{"formula": "Cs2TeI6", "sg": "Fm-3m", "case": "holes", "xc": "r2SCAN+SOC", "remark": "The undoped crystal's own electrons and holes change the coefficient by 10 μV/K or more up to 10¹⁸ per cm³ at 900 K, and the second set's often at heavier doping and lower temperature too. Those values hang on the gap, and on giving electrons and holes the same relaxation time. r2SCAN usually makes a gap too narrow. HSE06 gives these bands a gap of 1.58 eV", "highest power factor normalised by the relaxation time at 300 K [×10¹⁰ W/(m K² s)]": 18, "highest power factor normalised by the relaxation time at 600 K [×10¹⁰ W/(m K² s)]": 25, "highest power factor normalised by the relaxation time at 900 K [×10¹⁰ W/(m K² s)]": 27}
{"formula": "TaNbN2", "sg": "Imm2", "xc": "PET-MAD-S 1.6 (machine-learned potential)", "mean atomic volume [Å3/atom]": 11}
{"formula": "Ba8RhAs3Cl4", "sg": "R-3m, No. 166", "xc": "r2SCAN+rVV10", "principal EFG component Vzz at the Rh site [×10²¹ V/m²]": 0.31, "Rh-site field-gradient asymmetry parameter": 0.00, "principal EFG component Vzz at the As site [×10²¹ V/m²]": 3.81, "As-site field-gradient asymmetry parameter": 0.14, "modulus of the arsenic nuclear quadrupole coupling e²Qq/h [MHz]": 28.7, "highest As NQR frequency [MHz]": 14.4}
{"formula": "CuAuS4", "sg": "P2/c", "xc": "r2SCAN+SOC", "remark": "The undoped crystal's own electrons and holes change the coefficient by 10 μV/K or more up to 10¹⁸ per cm³ at 300 K, up to 10¹⁹ at 600 K and up to 10²⁰ at 900 K, and the second set's often at heavier doping and lower temperature too. Those values, of which some even have their sign reversed, hang on the gap, and on giving electrons and holes the same relaxation time. r2SCAN usually makes a gap too narrow. HSE06 gives these bands a gap of 0.71 eV", "intrinsic S at 300 K [μV K⁻¹]": -66, "intrinsic S at 600 K [μV K⁻¹]": -54, "intrinsic S at 900 K [μV K⁻¹]": -27}
{"formula": "Ti-Fe-Zn compound TiFeZn4", "sg": "F-43m, No. 216", "xc": "DFT-r2SCAN", "σ_abs/V for a small spherical nanoparticle in water at λ = 400–700 nm [μm²/μm³]": 18, "σ_abs/V for a small spherical nanoparticle in water at λ = 700–1350 nm [μm²/μm³]": 3.2}
{"formula": "strontium vanadium oxide SrV6O11", "sg": "Cc, No. 9", "xc": "r2SCAN+U", "F_vib(50 K) [meV per atom]": 68, "F_vib(100 K) [meV per atom]": 67, "F_vib(200 K) [meV per atom]": 60, "F_vib(298 K) [meV per atom]": 45, "F_vib(600 K) [meV per atom]": -35, "F_vib(1000 K) [meV per atom]": -197}
{"formula": "Sr2LaSbO6", "sg": "R-3", "case": "at 300 K", "xc": "DFT-r2SCAN", "κ_lat (a axis) [W m-1 K-1]": 1.5, "LTC along the b-axis [W m-1 K-1]": 1.5, "κL along c [W m-1 K-1]": 1.2}
{"formula": "Ti-Pd-Zn compound Ti4PdZn5", "sg": "P4/mmm, No. 123", "xc": "DFT-r2SCAN", "elastic stiffness constant C11 [GPa]": 148, "elastic stiffness constant C12 [GPa]": 110, "elastic stiffness constant C13 [GPa]": 118, "elastic stiffness constant C33 [GPa]": 132, "elastic stiffness constant C44 [GPa]": 102, "elastic stiffness constant C66 [GPa]": 104}
{"formula": "SrNi5Ge3", "sg": "Cmcm", "xc": "DFT-r2SCAN", "⟨q_Bader⟩(Sr) [e]": 1.39, "⟨q_Bader⟩(Ni) [e]": -0.18, "⟨q_Bader⟩(Ge) [e]": -0.16}
{"formula": "rhombohedral SbI3", "expt.": "formation enthalpy -100 kJ/mol, or -0.26 eV per atom (at 298 K)", "xc": "HSE06, corrected for spin-orbit coupling", "ΔHf [eV per atom]": -0.4}
{"formula": "Cr(110) [Im-3m]/NaHF2(01-12) [R-3m]", "xc": "r2SCAN+rVV10 with HSE06 band edges", "remark": "this method failed a lab check: a barrier's change between two metals on one substrate", "n-type barrier height [eV]": 2.08, "p-type barrier height [eV]": 7.33}
{"formula": "ZnIBr2", "sg": "P1, No. 1", "xc": "r2SCAN+rVV10", "mean atomic volume [Å3/atom]": 33}
{"formula": "magnesium iron platinum oxide Mg2FePtO6", "sg": "R3, No. 146", "xc": "r2SCAN+U", "Fermi-level density of states g(EF) in the presence of SOC [per eV per atom]": 0.42}
{"formula": "Ni-Pd-Pt compound NiPd2Pt2", "sg": "P4/mmm, No. 123", "case": "(001) slab", "xc": "DFT-r2SCAN", "surface energy per unit area [J/m2]": 1.8}
{"formula": "CaS(100) [Fm-3m]/AgLaOS(102) [P4/nmm] interface", "xc": "r2SCAN+rVV10", "W_sep [J/m2]": 1.09, "shortest interatomic distance across the interface [Å]": 2.26, "interfacial dipole shift [eV]": -0.433}
{"formula": "nickel gallium silicide Ni2GaSi", "sg": "P4/mmm, No. 123", "xc": "DFT-r2SCAN", "ΔHf [eV per atom]": -0.4}
{"formula": "tantalum tungsten selenide Ta2WSe6", "sg": "C2/m, No. 12", "xc": "r2SCAN+rVV10", "electronic DOS at the Fermi energy [per eV per atom]": 0.28}
{"formula": "calcium iron tin oxide CaFeSn2O6", "sg": "P42/nmc, No. 137", "xc": "r2SCAN+U", "principal EFG component Vzz at the Ca site [×10²¹ V/m²]": 4.78, "Ca-site field-gradient asymmetry parameter": 0.62, "modulus of the calcium nuclear quadrupole coupling e²Qq/h [MHz]": 4.72, "highest Ca NQR frequency [MHz]": 0.970, "principal EFG component Vzz at the Sn site [×10²¹ V/m²]": -4.68, "Sn-site field-gradient asymmetry parameter": 0.51}
{"formula": "K3Ni2F7", "sg": "I4/mmm", "case": "at 300 K", "xc": "r2SCAN+U", "frequency ω at which the normalized cumulative κL reaches 50% [cm⁻¹]": 70, "frequency ω at which the normalized cumulative κL reaches 90% [cm⁻¹]": 249}
{"formula": "Cd5ZnS5Te", "sg": "P3m1, No. 156", "xc": "Stillinger-Weber (force field)", "G_Hill [GPa]": 35.86, "modulus of elasticity (Hill average) [GPa]": 91.32, "elastic constant C11 [GPa]": 121.2, "elastic constant C12 [GPa]": 44.74, "elastic constant C13 [GPa]": 39.02, "elastic constant C33 [GPa]": 116.9}
{"formula": "Pb2SnO4", "sg": "P42/mbc", "xc": "AMSET without the carriers' screening of phonons (r2SCAN's bands fitted to HSE06's, with spin-orbit coupling)", "AMSET electron drift mobility at T = 900 K [cm2/V·s]": 5, "maximum n-type power factor at 900 K (AMSET) [μW/(cm K²)]": 3.5, "n-type Seebeck coefficient S (10¹⁹ cm⁻³, 900 K, AMSET) [μV K⁻¹]": -358, "maximum figure of merit zT under electron doping at 900 K using an assumed lattice thermal conductivity": 0.21, "second-best-axis μn at 900 K computed with AMSET [cm2/V·s]": 4, "Fröhlich scattering rate for electrons in the pristine material at 900 K [per ps]": 444.2}
{"formula": "Ti-Nb-Ru-Ga compound TiNbRu3Ga", "sg": "Amm2, No. 38", "case": "ε = +3% along [001], all other strain components zero", "xc": "PET-OMat-S (machine-learned potential)", "softest optical mode frequency at q = 0 (negative if unstable) [cm⁻¹]": 110.0}
{"formula": "VCo2Al3", "sg": "P4/mmm", "xc": "DFT-r2SCAN", "remark": "The state that began with all its spins parallel has moments of quite other sizes, and lies 28 meV per spin above this order in r2SCAN, which is far less than in the model. So its spins don't follow the model, and none of these values can be relied on", "TN [K]": 957, "molecular-field ordering temperature [K]": 1490, "Curie-Weiss temperature θCW [K]": -1240, "spin wave (SW) bandwidth WSW [meV]": 593, "maximum spin-wave velocity [km s⁻¹]": 170, "spin-wave velocity along the slowest direction [km s⁻¹]": 120}
{"formula": "PtF4", "sg": "Fdd2", "xc": "r2SCAN+SOC", "remark": "The undoped crystal's own electrons and holes change the coefficient by 10 μV/K or more up to 10¹⁸ per cm³ at 900 K, and the second set's often at heavier doping and lower temperature too. Those values hang on the gap, and on giving electrons and holes the same relaxation time. r2SCAN usually makes a gap too narrow. HSE06 gives these bands a gap of 3.33 eV; The holes are so heavy that they may hop rather than move in bands, which the calculation assumes", "undoped electrical conductivity over relaxation time at 900 K [×10¹⁸ per Ω m s]": 0.00031}
{"formula": "hafnium sulfide HfS3", "sg": "P21/m, No. 11", "case": "Se_{S} defect, Wyckoff position 2e (0.62, 0.25, 0.83), at the chemical potential limit most favorable to the defect", "xc": "r2SCAN+rVV10 with HSE06 band edges", "defect formation energy E^f for a mid-gap Fermi level [eV]": 0.14}
{"formula": "zirconium tin selenide ZrSnSe4", "sg": "P2/c, No. 13", "case": "two-dimensional crystal, 1 ML", "xc": "DFT-r2SCAN", "remark": "doubtful: it includes the strain energy of another functional's geometry", "ΔHf [eV per atom]": -0.9}
{"formula": "Ra2LaAsO6", "sg": "Fm-3m", "xc": "optB88-vdW", "mean atomic volume [Å3/atom]": 16}
{"formula": "ScTaN2", "sg": "P63/mmc", "xc": "DFT-r2SCAN", "absorptive part of the interband relative permittivity at 3 eV": 15, "absorptive part of the interband relative permittivity at 5 eV": 6.3}
{"formula": "monoclinic HfO2", "sg": "P21/c, No. 14", "case": "Cr_{i} defect", "xc": "DFT-HSE06", "luminescence band width at 300 K for capture of an electron by the defect with charge +3 [eV]": 0.77}
{"formula": "ZrGeAs", "sg": "Pnma, No. 62", "xc": "DFT-r2SCAN", "unscreened Drude plasma energy [eV]": 3.48, "smallest principal Drude plasma energy ħω_p [eV]": 2.32, "lowest plasmon energy ħω_pl [eV]": 18.26, "percentage of solar radiation absorbed by an opaque slab [%]": 51, "visible light transmittance of a 10 nm film [%]": 23, "spectral width of the hyperbolic regime [eV]": 0.00}
{"formula": "magnesium tin oxide MgSn6O12", "sg": "R-3, No. 148", "xc": "DFT-r2SCAN", "energy width ΔE of the transparent range above the lowest plasmon resonance [eV]": 2.84, "hyperbolic window width ΔE [eV]": 0.01, "CIELAB chroma": 18, "L* colour parameter": 21, "a*": 9, "b* value": -16}
{"formula": "palladium cadmium phosphide Pd5CdP", "sg": "P4/mmm, No. 123", "xc": "DFT-r2SCAN", "σ_abs/V for a small spherical nanoparticle in water at λ = 400–700 nm [μm²/μm³]": 17, "σ_abs/V for a small spherical nanoparticle in water at λ = 700–1350 nm [μm²/μm³]": 4.8}